formula & space group & case & functional & remark & result & experimental value \\
\hline
Ba2Fe3CdAs4 & P4/nmm & - & r2SCAN & - & density ρ 6.24 g/cm^3; signed distance to the hull of all other phases (positive above) 34 meV/atom; atomization energy per atom 3.74 eV per atom; density of states at the Fermi level 0.03 per eV per atom & - \\
BrLuO & - & nanosheet, bilayer, parallel stacking, Br over O & r2SCAN+D3(BJ) & - & calculated direct band gap 4.489 eV & - \\
Cu$_{2}$NbSi$_{4}$Zr & P4mm & - & r2SCAN & - & V$_{zz}$(Zr) 1.50 ×10²¹ V/m²; quadrupole asymmetry parameter for zirconium 0.00; absolute value of the nuclear quadrupole coupling constant of zirconium 6.37 MHz; position of the highest-frequency peak in the zirconium NQR spectrum 1.91 MHz; V$_{zz}$(Nb) -3.15 ×10²¹ V/m²; quadrupole asymmetry parameter for niobium 0.00 & - \\
Ir$_{2}$Nb & Cmcm & fixed CrIr$_{2}$ cell & LDA (VWN) & - & average DOS within approximately ±0.2 eV of the Fermi level 0.720 states/eV per atom & - \\
NaGaCr2O4 & R3m & - & r2SCAN+U & the magnetic order is undecided & max. atomic moment 2.47 Bohr magnetons; magnitude of the spin polarisation of the Fermi-level density of states 0.00 %; FM stabilisation energy against the most favourable competing order -26 meV per magnetic atom & - \\
Mg3Mn2N4 & Cmcm & - & r2SCAN & - & calculated energy gap 1.12 eV & - \\
CoGa$_{2}$Ti$_{2}$ & I4$_{1}$/amd & - & r2SCAN & - & ħω_p 2.38 eV; root mean square (RMS) electron velocity on the Fermi surface 2.68 ×10⁵ m/s; λ × ρ$_{0}$ 24.5 ×10⁻¹⁶ Ω m²; smallest principal plasma frequency 1.75 eV; maximum plasma energy ħω_p 2.63 eV; product of resistivity and electron mean free path along the most favourable axis 20.5 ×10⁻¹⁶ Ω m² & - \\
SiO$_{2}$ (100) [P4$_{1}$2$_{1}$2] grown on Si (111), coincidence cell 2 & - & - & r2SCAN+rVV10 & - & d$_{min}$ (film–substrate) 1.66 Å & - \\
Heusler Ag$_{2}$InLi & - & valence-band holes & r2SCAN+SOC & The undoped crystal's own electrons and holes change the coefficient by 10 μV/K or more up to 10²¹ per cm³ at 300 K, up to 10²¹ at 600 K and up to 10²¹ at 900 K, and the second set's often at heavier doping and lower temperature too. Those values hang on the overlap, and on giving electrons and holes the same relaxation time. r2SCAN can close a real gap & Seebeck coefficient at 300 K and a carrier concentration of 1e+18 cm⁻³ 0 μV K⁻¹; Seebeck coefficient at 300 K and a carrier concentration of 1e+19 cm⁻³ 0 μV K⁻¹; Seebeck coefficient at 300 K and a carrier concentration of 1e+20 cm⁻³ 0 μV K⁻¹; Seebeck coefficient at 300 K and a carrier concentration of 1e+21 cm⁻³ 0 μV K⁻¹ & - \\
O$_{6}$Pb$_{3}$Sn & R$\bar{3}$ & - & PBEsol & - & orientationally averaged effective hole mass (harmonic average) 1.517 m₀; G$_{Hill}$ 50.26 GPa; Young's modulus E in the Hill approximation 130.0 GPa; C$_{11}$ 190.4 GPa; C$_{12}$ 97.70 GPa & - \\
Ba$_{4}$O$_{19}$Rh$_{6}$ & I23 & (301) slab & r2SCAN & - & surface energy per unit area 0.90 J/m² & - \\
Rb$_{5}$S$_{4}$Tl & Pmmn & - & r2SCAN+rVV10 & - & mean atomic volume 38.0 Å^3/atom & - \\
Te3Cl2 & P21/c & - & r2SCAN+rVV10 & - & electron mass parallel to the b-axis 1.1 m₀; electron m* at 5° relative to the c axis 1.9 m₀; effective mass of conduction electrons along a direction inclined 5° to the reciprocal lattice vector a* 2.6 m₀ & - \\
Fe$_{9}$HfZr$_{2}$ & R$\bar{3}$m & - & r2SCAN & metallic, and in good metals electrons carry most of the heat & bulk modulus divided by modulus of rigidity 1.80; longitudinal wave velocity 5.68 km s⁻¹; transverse elastic wave velocity v$_{t}$ 3.21 km s⁻¹; mean sound velocity v$_{m}$ 3.57 km s⁻¹; Debye characteristic temperature 439 K; κ$_{ph}$,min 1.1 W/m·K & - \\
LuRh$_{2}$ Laves phase & - & - & PBEsol & - & mean atomic volume 16.7 Å^3/atom & volume = 16.58 Å³/atom (diffraction) \\
Nb$_{4}$TaZn & P4/mmm & - & r2SCAN & - & CIE L* 81; color coordinate a* -1; CIELAB b* 5; chroma (C*$_{ab}$) 5 & - \\
LaMg8Pd4 & I4/mmm & - & r2SCAN & metallic, and in good metals electrons carry most of the heat & bulk modulus divided by modulus of rigidity 2.68; longitudinal wave velocity 4.63 km s⁻¹; transverse elastic wave velocity v$_{t}$ 2.31 km s⁻¹; mean sound velocity v$_{m}$ 2.59 km s⁻¹; Debye characteristic temperature 287 K; κ$_{ph}$,min 0.71 W/m·K & - \\
F$_{2}$FeO$_{3}$W & Cmcm & - & r2SCAN+U & - & E$_{f}$ -2.34 eV per atom & - \\
GePt$_{6}$Y & P4/mmm & - & r2SCAN & - & ⟨V$_{Bader}$⟩(Y) 12.0 Å³; ⟨V$_{Bader}$⟩(Pt) 17.6 Å³; ⟨V$_{Bader}$⟩(Ge) 12.1 Å³ & - \\
C$_{4}$Sc$_{3}$ & P4/m & (100) slab & r2SCAN & - & surface energy per unit area 1.39 J/m² & - \\
SrCu2Zn2 & I4/mmm & - & r2SCAN & - & shortest Cu–Cu distance 2.48 Å; NN Cu–Zn separation 2.51 Å; NN Sr–Cu separation 3.24 Å & - \\
B$_{4}$CuLi$_{2}$O$_{10}$Pb$_{2}$ & C2/c & - & HSE06 & - & maximum magnitude of the atomic-sphere moment μ(Cu) 0.75 Bohr magnetons & - \\
Ca$_{3}$CrN$_{4}$ & Pnma & - & r2SCAN & - & average electron effective mass 1.90 m₀ & - \\
zinc-blende SeZn & F$\bar{4}$3m & Cl–H defect pair (Cl$_{\mathrm{Se}}$–H$_{\mathrm{i}}$) & HSE06 & Cl_Se–H_i(+2) is lower with its parts further apart & E(2+/0) - E$_{VBM}$ 0.96 eV; E$_{CBM}$ - E(2+/0) 1.45 eV & - \\